Calculated properties

r2SCAN+U gives Y3Cu2CmO8 (P4mm) an average net Bader charge per Y atom of 2.22 e, an average net Bader charge per Cu atom of 1.05 e, a mean net atomic charge of curium from Bader analysis of 2.08 e and an average net Bader charge per O atom of -1.36 e. SCAN predicts that Ga3PBi2 (P4/mmm) (remark: doubtful: it includes the strain energy of another functional's geometry) has a formation energy from the elements of 0.28 eV/atom. r2SCAN+U gives CuCoCrO4 (P4_122) a formation energy from the elements of -1.53 eV/atom. r²SCAN predicts that a (011)-oriented surface of La2Sc2O5 (Imma) (outermost layer a half layer of ScO2, subsurface La) has a workfunction of 2.72 eV. r²SCAN gives MnRh2Se4 (Fd-3m) an antiferromagnetic ordering temperature of 230 K, a mean-field transition temperature TMF of 262 K, a Weiss temperature of -200 K and a spin-wave bandwidth of 29 meV. PET-OMat-S (machine-learned potential) gives Ca2LaTaSe6 (R-3) a lowest zone-centre optic mode frequency (negative when imaginary) of 33.15 1/cm. r²SCAN gives NiPt (Pmmn) a lightness (L*) of 87, an a* of 0.00, a colour coordinate b* of 3 and a CIE 1976 a,b chroma of 3. r2SCAN+rVV10 gives TiTe2(0001) (P-3m1) on MgBe2N2(0001) (P-3m1) a shortest nearest-neighbour distance across the interface of 3.13 Å and an interface dipole potential step ΔV of 0.51 eV. r²SCAN predicts that a (210)-oriented surface of inverse perovskite Nd3PbN has a γ_surf of 1.04 J/m². r2SCAN+rVV10 predicts that K2TiTe2S (C2/c) has a distance to the convex hull of 49 meV/atom, a cohesive energy (E_coh) of 3.71 eV/atom, a density of 3.47 g/cm³ and an E_form (SOC) of -1.228 eV/atom. SevenNet-0 (machine-learned potential) predicts that Pb3SeOI2 (Cm) (remark: without LO-TO splitting) has a highest optical phonon frequency at Γ of 347 1/cm. r2SCAN+rVV10 gives CePu2I6 (C2/m) a Φ_monolayer of 3.94 eV, a M_tot (monolayer) of 14 μB per formula unit, a layer thickness z_max − z_min from atomic coordinates of 4.52 Å, a d_interlayer (bulk) of 7.48 Å and a shortest interlayer contact of 4.19 Å. HSE06 gives V2O5 (Pnma) a theoretical band gap of 4.06 eV. Experiment gives V2O5 (orthorhombic layered (Pmmn)) an optical gap of 2.24 eV (optical transmission). r²SCAN gives half-Heusler TiCoSb (F-43m) a density of 7.57 g/cm³, a decomposition energy ΔEd (compound minus competing phases) of -280 meV/atom and a cohesive energy (E_coh) of 4.64 eV/atom. PBEsol predicts that Mg2Cd3ZnO6 (C2) has a V/N of 16.9 Å3/atom. HSE06+D3 gives ZnBeS2 (R3m) a net spin moment of 0.00 μB per atom.